[r2SCAN+rVV10] C7H4INO4 [P21/c]: ΔH_f = -0.21 eV atom⁻¹
[r2SCAN with HSE06 band edges] podlesnoite (BaCa2(CO3)2F2), F vacancy (VF) (remark: further charges may be stable): number of unpaired electrons per defect of charge +1 = 0.00, number of unpaired electrons per defect of charge 0 = 1, number of unpaired electrons per defect of charge -1 = 0.00
[r2SCAN] Ni1 Sb3 Zr5 [P63/mcm]: volumetric mass density = 7.86 g/cm3, E_hull (compound itself excluded from the hull) = -38 meV/atom, E_coh = 5.32 eV atom⁻¹, density of states at the Fermi energy = 0.68 per eV per atom
[r2SCAN+rVV10] Cl6 In2 Na1 Tl3 [C2/m]: convex hull distance ΔE_hull = 66 meV/atom, E_coh = 3.03 eV atom⁻¹, volumetric mass density = 5.17 g/cm3, heat of formation with spin-orbit effects included = -1.204 eV atom⁻¹
[r2SCAN] N3 Ti4 [Cmmm]: V/N = 10.7 Å3/atom
[r2SCAN] Ba1 O5 Pd1 Sm2 [P4/mbm] (remark: 4f levels left out): first-order pressure coefficient of the electronic gap = 22.7 meV/GPa, calculated band gap volume deformation potential = -3.19 eV, calculated V(∂E_g^dir/∂V) = -3.18 eV, B = 140 GPa
[r2SCAN] KNa2ZrF8 [P2/m]: convex hull distance ΔE_hull = 60 meV/atom, E_coh = 4.52 eV atom⁻¹, volumetric mass density = 2.93 g/cm3
[r2SCAN+SOC] GaV3O9 [C2/c], electrons: thermopower at 300 K for a doping level of 1e+18 cm⁻³ = -684 μV K⁻¹, thermopower at 300 K for a doping level of 1e+19 cm⁻³ = -486 μV K⁻¹, thermopower at 300 K for a doping level of 1e+20 cm⁻³ = -290 μV K⁻¹, thermopower at 300 K for a doping level of 1e+21 cm⁻³ = -105 μV K⁻¹
[r2SCAN+rVV10] Fm-3m LiF(100) on I4/mmm SnF4(001), fit 2: work of separation W_sep = 0.146 J/m^2, shortest nearest-neighbour distance across the interface = 2.40 Å, interface dipole potential step ΔV = -0.0767 eV
[r2SCAN+rVV10] Br1 Ce1 Cl1 H1 [P63mc]: m_h* (ab plane) = 20 mₑ
[MACE-MPA-0 (machine-learned potential)] Cu2 O5 Y2 [C2/m]: ΔH_f = -2.31 eV atom⁻¹ [measured: Cu2 O5 Y2 (Pna21): formation enthalpy = -2210 kJ/mol (powder, 298.15 K)]
[EAM (force field)] Co1 Cu1 Ti4 [P4/mmm], +1% (110) biaxial strain (remark: doubtful: it relaxed to a cell whose proportions differ from the given one's by over 8%): energy relative to the unstrained structure = 1.983 meV/atom, mean in-plane stress (negative in compression) = 1.996 GPa
[r2SCAN] Ag1 B1 Ti1 [P-3m1]: Fermi-level density of states = 0.44 per eV per atom
[PBEsol] Fe1 In1 Mn2 N1 [P4/mmm], neutral Mn vacancy (VMn), 30-site supercell, all Δμ = 0 relative to the elemental phases (remark: doubtful: it relaxed to a cell whose proportions differ from the given one's by over 8%): E_form = 0.34 eV
[r2SCAN+rVV10] PbI2 monolayer/Ru(10-11) (remark: the sheet didn't stay whole): ideal work of separation (unrelaxed) = 1.72 J/m^2, interfacial separation d_int = 2.28 Å, WF of the contact = 5.05 eV, vacuum level with the sheet relative to that without it = -0.274 eV
[r2SCAN] C1 Ga1 Mn2 [R3m]: volume-normalized absorption cross section of a small nanosphere in water (400–700 nm) = 12 μm²/μm³, volume-normalized absorption cross section of a small nanosphere in water (700–1350 nm) = 4.2 μm²/μm³
[r2SCAN] Hf1 Ru2 Y1 [P4/mmm], (001)-oriented surface, outermost layer Y, subsurface Ru and, on the other side, outermost layer Ru, subsurface Hf: average surface energy of the two slab faces = 2.17 J/m^2, mean direction-averaged surface stress (tensile positive) = 1.2 N/m
[HSE06+SOC] F1 P5 Sr8 [I-4], p-type transport: thermopower at 600 K for a doping level of 1e+18 cm⁻³ = 631 μV K⁻¹, thermopower at 600 K for a doping level of 1e+19 cm⁻³ = 433 μV K⁻¹, thermopower at 600 K for a doping level of 1e+20 cm⁻³ = 241 μV K⁻¹, thermopower at 600 K for a doping level of 1e+21 cm⁻³ = 79 μV K⁻¹
[r2SCAN+rVV10] C5H9NO6S [P-1]: bulk modulus B_0 = 17 GPa
[PBEsol] Ba2CaAl [P4mm]: C13 = 11.49 GPa, C33 = 19.12 GPa, C44 = 11.04 GPa, direction-averaged ω_p = 2.909 eV, in-plane Drude plasma frequency = 3.269 eV, bare c-axis plasma frequency ω_p,c = 2.001 eV
[r2SCAN+rVV10] Al2 Ca1 Se4 [P4/nbm]: energy separation ΔE to the next valence band = 0.00 eV
[r2SCAN with HSE06 band edges] Ca7 Ge3 H3 Li1 [Pnma], As atom occupying a Ge lattice site (AsGe), Wyckoff 4c, x = 0.39, y = 0.25, z = 0.42, in the chemical potential limit that most favors the defect: E_form (E_F at midgap) = -0.16 eV
[r2SCAN shifted to the HSE06 gap] Pt1 S3 Sr1 [Pnma]: calculated absorption threshold measured from the band-gap energy = 0.66 eV, absorption threshold for vertical transitions at α = 10 μm⁻¹ = 2.09 eV, direct-transition absorption coefficient α(589 nm) = 11 per μm, maximum theoretical PV efficiency for a 0.5-micrometer-thick absorber (direct absorption only) = 14.2 %
[r2SCAN+rVV10] O3 Pt1 Se1 [C2/m]: convex hull distance ΔE_hull = 95 meV/atom, E_coh = 4.08 eV atom⁻¹, volumetric mass density = 7.34 g/cm3, heat of formation with spin-orbit effects included = -0.599 eV atom⁻¹